crystal, space group, system, experiment, theory, remark, heat of formation [eV per atom]
triclinic (OF₂)(SF₆), "P1, triclinic", -, -, r²SCAN+rVV10, -, -1.38
rhombohedral NaFeO₂, "R3, rhombohedral", -, NaFeO2 (phase not stated): formation enthalpy -706.1 kJ/mol (298.15 K), r²SCAN, -, -1.72
hexagonal ZrTiBSe, "P6̄m2, hexagonal", -, -, LDA, doubtful: it includes the strain energy of another functional's geometry, -1.06
Hf4Pt3Au, Pm, -, -, r²SCAN, -, -1.04
CsCl-type RuSi, -, -, RuSi (phase not stated): formation enthalpy -67 kJ/mol (298 K), r²SCAN, -, -0.65
cubic YAgZn₂, "Fm3̄m, cubic", -, -, PBEsol, -, -0.32
orthorhombic Ca₂Pr₆O₇Br₈, "Pmm2, orthorhombic", spin-paired calculation, -, r²SCAN+rVV10, -, -3.01
monoclinic ordered CsIn₀.₅Ga₀.₅Te₀.₅S₁.₅, "C2/c, monoclinic", -, -, r²SCAN+rVV10, -, -1.16
ScZrGa4, Immm, -, -, r²SCAN, -, -0.58
orthorhombic BaB₂C₄, "Ama2, orthorhombic", -, -, r²SCAN, -, -0.30
TlAgTe2, I-4m2, -, "formation enthalpy -71.51 kJ/mol, or -0.1853 eV/atom (298 K, EMF)", vdW-DF-cx, -, -0.01
Co3PtTe8, C2/m, -, -, r²SCAN+rVV10, -, -0.23
rhombohedral Mg₂HfBiO₆, "R3, rhombohedral", -, -, r²SCAN, -, -2.65
monoclinic Cu₂SBr₂, "C2/m, monoclinic", -, -, r²SCAN, -, -0.33
monoclinic Cs₂SnSeS₂, "C2/m, monoclinic", -, -, r²SCAN+rVV10, -, -1.14
cubic Ni₇Ag, "Fm3̄m, cubic", -, -, MACE-MPA-0 (machine-learned potential), -, 0.16